According to SCAN, rhombohedral HgBaO2 (#166) (biaxially strained by -0.5% in the (0001) plane) has an elastic strain energy of 0.420 meV per atom and an average of the two in-plane principal stresses (tension taken as positive) of -0.298 GPa. According to r2SCAN, orthorhombic Ni2CuO4 (#65) has a largest local moment of 1.35 μ_B, a saturation magnetization of 0.00 T, an absolute spin polarisation at the Fermi level of 0.0 % and an energy of the lowest non-ferromagnetic order relative to the ferromagnetic state of -22 meV per magnetic atom. At the r2SCAN level, cubic Ga6Pt7Y4 (#229) shows a B_0 of 137 GPa. At the r2SCAN level, orthorhombic Lu3B2N3 (#65) shows a ρ of 10.60 g cm⁻³, a formation energy with respect to competing phases of 33 meV per atom, a cohesive energy of 6.57 eV/atom and a density of states at the Fermi level of 0.13 per eV per atom. According to PBEsol, rhombohedral TaZrGe2 (#166) has a θ_D^el of 320.0 K. Measurements on LiZnPS4 (I-4) find a band gap of 3.38 eV (powder, optical gap). According to HSE06, tetragonal LiZnPS4 (lithium zinc thiophosphate) (#82) has a calculated band gap of 3.85 eV. According to PBEsol, trigonal SnInAuPd2 (#156) has a C33 of 206.1 GPa, a C44 of 27.65 GPa, a direction-averaged Drude plasma frequency of 6.073 eV, a Drude ħω_p (ab-plane component) of 6.668 eV, an unscreened plasma frequency along c of 4.662 eV and a direction-averaged ρλ of 11.36 10⁻¹⁶ Ω m². At the PBE level, orthorhombic Ga2RuPa (#63) shows a heat of formation of -0.52 eV/atom. At the r2SCAN, for the best-conducting or the mean polarisation level, tetragonal In5MgLi (#123) shows a lowest plasmon energy for the most conductive or the average polarisation of 11.43 eV. At the diffusion Monte Carlo on cohesion (with LDA's fixed nodes) level, orthorhombic CrMg3N4 (#31) shows a DMC cohesive energy of 4.02 eV/atom. According to r2SCAN+rVV10, TiMn2Rh4Sb3 (Imm2) has a ρ of 8.89 g cm⁻³, a cohesive energy of 4.97 eV/atom and a density of states at the Fermi level of 0.262 per eV per atom. According to r2SCAN, rhombohedral Al3CdSr2 (#166) has a mean atomic volume of 24.5 Å3/atom. At the r2SCAN level, tetragonal Cu2AgIr (#119) shows a product of resistivity and electron mean free path along the c direction of 27.46 10⁻¹⁶ Ω m². At the PBE level, Zr on the W site (ZrW) (next to 4 Mo and 4 W) in orthorhombic ordered W0.5Mo0.5 (#47) (25% Zr-doped) shows a density of electronic states g(E) within roughly 0.4 eV on either side of the Fermi level of 0.522 states/eV per atom. At the vdW-DF3-opt2 level, tetragonal CuTlSe (#129) shows a ρ of 8.49 g cm⁻³ and a formation energy with respect to competing phases of 24 meV per atom. According to r2SCAN+rVV10, trigonal ordered SrMg1.5Cd0.5As2 (#156) has a ρ of 4.40 g cm⁻³, a formation energy with respect to competing phases of -3 meV per atom and a cohesive energy of 3.36 eV/atom. At the PBEsol level, Heusler LiAg2Sn (Fm-3m) shows a B_0 of 75 GPa. At the PBE level, cubic ordered Cs0.25K0.75I (#221) shows a mean atomic volume of 50.6 Å3/atom. At the HSE06 level, orthorhombic AlBO3 (aluminum orthoborate) (#33) shows a heat of formation of -2.74 eV/atom. According to PBE, hexagonal ordered Hf0.75Zr0.25N (#187) has a mean atomic volume of 11.9 Å3/atom. According to PBEsol, β-cobalt oxide hydroxide has a maximum phonon frequency ω_max at the Gamma point (no NAC) of 1300 1/cm. According to r2SCAN, Ti4PbC2Bi (P-6m2) has a net spin moment of 0.00 Bohr magnetons per atom. At the r2SCAN level, Ba2FeReO6 (P63mc) shows a mean atomic volume of 13.7 Å3/atom. According to HSE06+D3, monoclinic BiRb4Br3 (#11) has a ρ of 4.08 g cm⁻³ and a formation energy with respect to competing phases of 39 meV per atom.